Computed values

Ga30In6N36:C by VASP (PBE+U) -> trap level above the valence band edge 0.9546 eV, decimal logarithm of the coefficient of hole capture -9.00 cm³/s, peak temperature in deep level transient spectroscopy 496 K, luminescence photon energy 1.35 eV
Na3AuTe2 (R-3c, rhombohedral), temperature: 300 by Boltzmann equation in PET-MAD, on a structure that the potential relaxed and DFT didn't -> fractional contribution of the wave-like channel to κph at room temperature from the BTE using a machine-learning potential (MLP) 10 %, fraction of the scattering of heat-carrying phonons arising from four-phonon (4ph) processes at room temperature in a Boltzmann transport calculation with a machine learning interatomic potential (MLIP) 15 %, phonon mean free path at which the normalized cumulative κL reaches 0.5 (BTE with an MLFF, T = 300 K) 24.6 nm
6H-carborundum, +0.8% isotropic strain within the (11-20) plane by DFT (PBEsol) (remark: without LO-TO splitting) -> top zone-centre optical mode 914 cm-1; vs expt.: unstrained SiC (3-layer polytype, F-43m): highest zone-centre phonon 795 cm⁻¹ (Raman)
Na3CuFe2O6 (C2/m) by r2SCAN+U -> formation energy per atom -1.59 eV/atom
TiNbRu2 (P4/mmm, tetragonal) by r2SCAN meta-GGA -> theoretical band gap 0.00 eV
bcc elemental sodium by DFT (PBEsol) -> elastic modulus C44 6.26 GPa, νH 0.343; vs expt.: C44 4.31 GPa (single crystal, 300 K), Poisson's ratio 0.34
copper monobromide (CuBr) (P6_3/mmc, hexagonal) by r2SCAN meta-GGA -> crystallographic density Dx 5.35 g/cm^3, cohesive energy Ec 2.90 eV/atom; vs expt.: CuBr (F-43m): density 5.05 g/cm³, cohesive energy 134.8 kcal/mol, or 2.923 eV per atom (298 K)
CsCu4S4I (Cmmm) by r2SCAN meta-GGA -> magnetic moment per atom 0.00 μB/atom
Ti2NbCN2 (I4/mmm, tetragonal), at the lattice parameters of Ti2VCN2 by DFT (PBEsol) -> resistivity ρ at 300 K 10.9 uOhm cm
Tl2Sn3Se3Cl2 (Imm2, orthorhombic) by rev-vdW-DF2 -> crystallographic density Dx 6.14 g/cm^3
MgCdSn2O6 (R3, rhombohedral) by HSE06 hybrid DFT -> formation energy per atom -1.78 eV/atom
Ba2AuBi (Fm-3m, cubic), spin polarisation off by r2SCAN+rVV10 -> K0 35 GPa
RbGeSiH (Pmn2_1, orthorhombic) by r2SCAN meta-GGA -> formation energy per atom -0.15 eV/atom
CuAl2-type dichromium boride by DFT (PBEsol) -> mean atomic volume 9.1 Å³ per atom; vs expt.: volume 9.67 Å³/atom (diffraction)
orthorhombic YF3 (Pnma) by an estimate of Ce³⁺'s light (PBEsol ΔSCF and a learned potential's force constants) -> estimated Ce³⁺ Stokes shift 0.93 eV, estimated FWHM of each of the two Ce³⁺ emission bands at room temperature 380 meV
ThCu2Si2(112) (I4/mmm, tetragonal) by r2SCAN meta-GGA -> surface energy γ 1.50 J m⁻²
BaPd2Bi2 (P2_1/m, monoclinic) by r2SCAN meta-GGA -> mean atomic volume 26.5 Å³ per atom
TlBeCl3 (Pnma, orthorhombic) by r2SCAN meta-GGA -> mean atomic volume 25.4 Å³ per atom
cadmium zirconate (CdZrO3) (Pnma, orthorhombic) by r2SCAN+rVV10 -> formation energy per atom -2.76 eV/atom
Ga5SbP3As (P1, triclinic) by PET-OMat-S+D3(BJ) (machine-learned potential) -> K0 70 GPa
Ca(N3)Cl (P2_1/m, monoclinic) by r2SCAN, of the electrons alone, at long wavelengths -> optical index n 1.801, optical anisotropy Δn 0.361
rock-salt PbSe (Fm-3m), at 8 GPa by DFT (PBE) -> mean atomic volume 26.3 Å³ per atom; vs expt.: PbSe (Fm-3m) at ambient pressure: volume 28.71 Å³/atom (diffraction)
K2Sr3O4 (R-3m) by r2SCAN meta-GGA -> crystallographic density Dx 3.44 g/cm^3, energy relative to competing phases 62 meV per atom, cohesive energy Ec 4.36 eV/atom, density of states at the Fermi level 0.09 per eV per atom
Sr2YRuO6 (P21/c) by r2SCAN meta-GGA -> crystallographic density Dx 5.60 g/cm^3, energy relative to competing phases -25 meV per atom, cohesive energy Ec 5.84 eV/atom
Al3P2N (P3m1, trigonal) by PET-OMat-S (machine-learned potential) -> mean atomic volume 17.2 Å³ per atom
NaCa2Pd3As3 (P-6m2, hexagonal) by r2SCAN meta-GGA -> crystallographic density Dx 5.70 g/cm^3, cohesive energy Ec 3.74 eV/atom, density of states at the Fermi level 0.42 per eV per atom
Ag(BF4)F (P4/n, tetragonal) by r2SCAN meta-GGA -> magnetic moment per atom 0.00 μB/atom
CeCo2B6 (Immm) by DFT (PBE) -> magnetic moment per atom 0.00 μB/atom
RbLuOF2 (P4/mmm) by HSE06 hybrid DFT -> theoretical lowest direct bandgap 4.76 eV
In2AlGaN4 (Pm, monoclinic) by DFT-LDA -> mean atomic volume 12.9 Å³ per atom
Li2Pt3S4 (Immm) by r2SCAN+rVV10 -> mean atomic volume 17.4 Å³ per atom
zincblende aluminium arsenide (F-43m, cubic) by DFT (PBE) -> mean atomic volume 23.6 Å³ per atom; vs expt.: volume 22.67 Å³/atom (diffraction)